First-principles data

According to r²SCAN+rVV10, FeC6N6H4 [P21/c] has an energy above the ground-state hull of 376 meV/atom, a cohesive energy (E_coh) of 5.04 eV/atom and a density of 1.62 g cm⁻³. According to r²SCAN+rVV10, SrLaCuSe3 [Pnma] has a Bader partial charge averaged over Sr sites of 1.50 e, a Bader partial charge averaged over La sites of 1.83 e, a Bader partial charge averaged over Cu sites of 0.30 e and a Bader partial charge averaged over Se sites of -1.21 e. According to r²SCAN, from the Fermi surface, AlB2-type niobium diboride has a mean intraband plasma frequency of 8.68 eV. At the r²SCAN+U level, Fe2AlSb3O12 [Cmmm] shows a maximum on-site magnetic moment of 4.03 Bohr magnetons, a μ_0M_s of 0.00 T and a ferromagnetic stabilization energy relative to the lowest competing magnetic order of -25.2 meV per magnetic atom. According to r2SCAN meta-GGA, Ca7Ag3N2 [Cmmm] has a V_zz at the N nucleus of 0.22 ×10²¹ V/m², an EFG asymmetry parameter η at the N site of 0.27, a magnitude of C_Q(N) of 0.111 MHz and a maximum nitrogen nuclear quadrupole resonance (NQR) frequency of 0.091 MHz. According to r²SCAN with HSE06 band edges, N_i in α-trisilicon tetranitride [P31c] has a no. of unpaired electrons for defect charge +1 of 2, a no. of unpaired electrons for defect charge -1 of 0.00 and a no. of unpaired electrons for defect charge -3 of 0.00. At the DFT (PBE) level, NaAlGe [P4/nmm] shows a theoretical energy band gap of 0.0 eV. According to r²SCAN+rVV10, ordered Na0.8Li0.2Br [C2/m] has a formation enthalpy of -1.8 eV/atom. At the r2SCAN meta-GGA level, TlBaSrYCu2O7 [Pm] shows a formation enthalpy of -2.1 eV/atom. At the r²SCAN+rVV10 and PBEsol level, Pr2Br5 [P21/m] shows a band center of the strongest IR absorption of 138 cm-1, an integrated molar absorption coefficient of the strongest IR band of 202 km/mol, a total intensity of the IR-active modes of 745 km/mol and a highest longitudinal-optic (LO) polar mode frequency of 190 cm-1. At the DFT (PBE) level, L21 Co2TiGa shows a total magnetic moment per atom of 0.2 μB/atom. In experiments on it, the saturation moment per atom is 0.1875 μB. According to DFT (PBEsol), SnGeSi [P-3m1] has an average volume per atom of 25 A^3/atom.